First-principles data

We ran r²SCAN on AgMnSnSe4 (Imma, no. 74) and found that its vibrational contribution to the entropy at 50 K is 43.4 J/(mol K), its vibrational contribution to the entropy at 100 K is 113.4 J/(mol K), its vibrational contribution to the entropy at 200 K is 214.9 J/(mol K), its vibrational contribution to the entropy at 298 K is 280.7 J/(mol K), its vibrational contribution to the entropy at 600 K is 400.4 J/(mol K) and its vibrational contribution to the entropy at 1000 K is 489.3 J/(mol K).

We ran r²SCAN+U on Zn2MnTeO6 (C2/c, no. 15) and found that its vibrational contribution to the entropy at 50 K is 13 J/(mol K), its vibrational contribution to the entropy at 100 K is 49 J/(mol K), its vibrational contribution to the entropy at 200 K is 129 J/(mol K), its vibrational contribution to the entropy at 298 K is 197 J/(mol K), its vibrational contribution to the entropy at 600 K is 347 J/(mol K) and its vibrational contribution to the entropy at 1000 K is 468 J/(mol K).

We ran r²SCAN on Gd2SnS5 (Pbam, no. 55) and found that its vibrational contribution to the entropy at 50 K is 24.8 J/(mol K), its vibrational contribution to the entropy at 100 K is 80.0 J/(mol K), its vibrational contribution to the entropy at 200 K is 179.2 J/(mol K), its vibrational contribution to the entropy at 298 K is 249.6 J/(mol K), its vibrational contribution to the entropy at 600 K is 383.2 J/(mol K) and its vibrational contribution to the entropy at 1000 K is 484.0 J/(mol K).

When MgCdSe2 (P3m1, no. 156) is calculated with r²SCAN+rVV10, the vibrational contribution to the entropy at 50 K is 26.4 J/(mol K), the vibrational contribution to the entropy at 100 K is 61.2 J/(mol K), the vibrational contribution to the entropy at 200 K is 115.2 J/(mol K), the vibrational contribution to the entropy at 298 K is 151.6 J/(mol K), the vibrational contribution to the entropy at 600 K is 219.2 J/(mol K) and the vibrational contribution to the entropy at 1000 K is 269.6 J/(mol K).

We ran r²SCAN+U on zinc-blende CoO (F-43m) and found that its vibrational contribution to the entropy at 50 K is 3.2 J/(mol K), its vibrational contribution to the entropy at 100 K is 11.6 J/(mol K), its vibrational contribution to the entropy at 200 K is 28.6 J/(mol K), its vibrational contribution to the entropy at 298 K is 43.0 J/(mol K), its vibrational contribution to the entropy at 600 K is 73.6 J/(mol K) and its vibrational contribution to the entropy at 1000 K is 98.2 J/(mol K). Experiment gives CoO (Fm-3m) a standard entropy of 53 J/(mol K) (298.15 K, evaluated compilation).

When EuIrSi3 (I4mm, no. 107) is calculated with r²SCAN, the vibrational contribution to the entropy at 50 K is 13.0 J/(mol K), the vibrational contribution to the entropy at 100 K is 45.5 J/(mol K), the vibrational contribution to the entropy at 200 K is 103.5 J/(mol K), the vibrational contribution to the entropy at 298 K is 146.0 J/(mol K), the vibrational contribution to the entropy at 600 K is 228.5 J/(mol K) and the vibrational contribution to the entropy at 1000 K is 291.0 J/(mol K).

We ran r²SCAN+U on Y2Mn2O7 (Fd-3m) and found that its vibrational contribution to the entropy at 50 K is 8 J/(mol K), its vibrational contribution to the entropy at 100 K is 36 J/(mol K), its vibrational contribution to the entropy at 200 K is 112 J/(mol K), its vibrational contribution to the entropy at 298 K is 185 J/(mol K), its vibrational contribution to the entropy at 600 K is 346 J/(mol K) and its vibrational contribution to the entropy at 1000 K is 480 J/(mol K).

We ran r²SCAN on η-carbide Nb3Cr3C and found that its vibrational contribution to the entropy at 50 K is 6.3 J/(mol K), its vibrational contribution to the entropy at 100 K is 37.8 J/(mol K), its vibrational contribution to the entropy at 200 K is 109.2 J/(mol K), its vibrational contribution to the entropy at 298 K is 165.2 J/(mol K), its vibrational contribution to the entropy at 600 K is 276.5 J/(mol K) and its vibrational contribution to the entropy at 1000 K is 363.3 J/(mol K).

When YIrSn (Pnma, no. 62) is calculated with r²SCAN, the vibrational contribution to the entropy at 50 K is 16.2 J/(mol K), the vibrational contribution to the entropy at 100 K is 47.1 J/(mol K), the vibrational contribution to the entropy at 200 K is 91.5 J/(mol K), the vibrational contribution to the entropy at 298 K is 120.0 J/(mol K), the vibrational contribution to the entropy at 600 K is 171.3 J/(mol K) and the vibrational contribution to the entropy at 1000 K is 209.4 J/(mol K).

We ran r²SCAN on alpha-BaZrF6 and found that its vibrational contribution to the entropy at 50 K is 22.4 J/(mol K), its vibrational contribution to the entropy at 100 K is 64.8 J/(mol K), its vibrational contribution to the entropy at 200 K is 146.4 J/(mol K), its vibrational contribution to the entropy at 298 K is 209.6 J/(mol K), its vibrational contribution to the entropy at 600 K is 337.6 J/(mol K) and its vibrational contribution to the entropy at 1000 K is 436.8 J/(mol K).

When NbNiGe (Pnma) is calculated with r²SCAN, the vibrational contribution to the entropy at 50 K is 6.0 J/(mol K), the vibrational contribution to the entropy at 100 K is 25.2 J/(mol K), the vibrational contribution to the entropy at 200 K is 62.1 J/(mol K), the vibrational contribution to the entropy at 298 K is 88.5 J/(mol K), the vibrational contribution to the entropy at 600 K is 138.6 J/(mol K) and the vibrational contribution to the entropy at 1000 K is 176.4 J/(mol K).

When OsTe2 (Pa-3, no. 205) is calculated with r²SCAN, the vibrational contribution to the entropy at 50 K is 7.5 J/(mol K), the vibrational contribution to the entropy at 100 K is 31.5 J/(mol K), the vibrational contribution to the entropy at 200 K is 72.9 J/(mol K), the vibrational contribution to the entropy at 298 K is 100.5 J/(mol K), the vibrational contribution to the entropy at 600 K is 151.5 J/(mol K) and the vibrational contribution to the entropy at 1000 K is 189.3 J/(mol K).